First ionization energy
- bromine: 1140 kJ/mol
- krypton: 1351 kJ/mol
- rubidium: 403 kJ/mol
- strontium: 549 kJ/mol